Simulation summary

When KSbS2 in C2/c is calculated with PBEsol, the mean atomic volume is 28.6 Å³/atom.
When YScRh4Ga2 in P4/mmm is calculated with r2SCAN, the mean atomic volume is 15.6 Å³/atom.
When Ce2N2Se in P-3m1 (-3% biaxial strain in the (0001) plane) is calculated with PBEsol+SOC, the mean atomic volume is 17.4 Å³/atom.
We ran r2SCAN+U on PrCoO3 in Pnma and found that its mean atomic volume is 11.4 Å³/atom. When it is measured, the volume is 10.89 Å³/atom (diffraction).
We ran PBEsol on Y3AgAu2Cu3In3 in Imm2 and found that its mean atomic volume is 19.1 Å³/atom.
When Pd8SnAs2 in P-1 is calculated with r2SCAN, the mean atomic volume is 15.8 Å³/atom.
When PdAg in P6_3/mmc is calculated with r2SCAN, the mean atomic volume is 16.0 Å³/atom.
When BaNd2Mn2O7 in I4/mmm is calculated with r2SCAN, the mean atomic volume is 13.0 Å³/atom.
We ran r2SCAN on LaPd4Ag2 in I4/mmm and found that its mean atomic volume is 18.2 Å³/atom.
When AgCuRe2O8 in C2/m is calculated with r2SCAN+rVV10, the mean atomic volume is 15.2 Å³/atom.
When Na3MoO4Cl in P4/nmm is calculated with revTPSS, the mean atomic volume is 17.0 Å³/atom. Experimentally, Na3MoO4Cl (P4/nmm) has a volume of 16.66 Å³/atom (296 K, diffraction).
When iseite (Mn2Mo3O8) is calculated with vdW-DF3-opt2, the mean atomic volume is 11.3 Å³/atom. In the lab, it shows a volume of 11.48 Å³/atom (293 K, diffraction).
When GeV3C3Sn in Amm2 is calculated with PBEsol, the mean atomic volume is 14.4 Å³/atom.
When Na4AgBr5 in R-3m is calculated with r2SCAN+rVV10, the mean atomic volume is 25.2 Å³/atom.
When strontium copper oxychloride (Sr2CuO2Cl2) in I4/mmm is calculated with r2SCAN+U, the mean atomic volume is 17.7 Å³/atom. As measured, it has a volume of 17.63 Å³/atom (diffraction).
We ran r2SCAN on Mg2Au in P-62m and found that its mean atomic volume is 19.6 Å³/atom. Experimentally, Mg2Au (Pnma) has a volume of 19.01 Å³/atom (diffraction).
We ran r2SCAN on Rb3TlO3 in P2_1/c and found that its mean atomic volume is 22.9 Å³/atom.
When silicon disulfide (SiS2) in Pna2_1 is calculated with r2SCAN, the mean atomic volume is 22.1 Å³/atom. Experimentally, SiS2 (I-42d) has a volume of 21.34 Å³/atom (diffraction).
When Tl2CuGeBr5 in Cmc2_1 is calculated with r2SCAN+rVV10, the mean atomic volume is 28.9 Å³/atom.
When SrCa3V4(PO4)8 in C2/m is calculated with r2SCAN+U, the mean atomic volume is 12.1 Å³/atom.
When K2PbUSe4 in P2/m is calculated with r2SCAN+rVV10, the mean atomic volume is 30.4 Å³/atom.
We ran MACE-MPA-0 (machine-learned potential) on Nb2Co3NiSi6 in R3m and found that its mean atomic volume is 14.2 Å³/atom.
When BaMgO2 in P4/mmm is calculated with PBEsol, the mean atomic volume is 16.4 Å³/atom.
We ran PBE0 on Sn3Ge3Se2Te4 in Cm and found that its mean atomic volume is 29.0 Å³/atom.
When Ba5Bi4 in Cmce (no spin) is calculated with r2SCAN+rVV10, the mean atomic volume is 42.6 Å³/atom.
We ran r2SCAN on Ca2OSe in Pnma and found that its mean atomic volume is 19.9 Å³/atom.
We ran PBEsol on Ge5Si3 in Pm and found that its mean atomic volume is 21.6 Å³/atom.
We ran rev-vdW-DF2 on PdAgO2 in Pmmm and found that its mean atomic volume is 13.7 Å³/atom.
We ran HSE06 on HfTaTi2N2 in Pm and found that its mean atomic volume is 13.1 Å³/atom.
We ran PBEsol on CuAgIn4Sn4 in Amm2 and found that its mean atomic volume is 23.3 Å³/atom.
When PtPdNiGa in Pmmm is calculated with r2SCAN, the mean atomic volume is 13.6 Å³/atom.
When La48Ni15C in Cm (no spin) is calculated with r2SCAN, the mean atomic volume is 30.3 Å³/atom.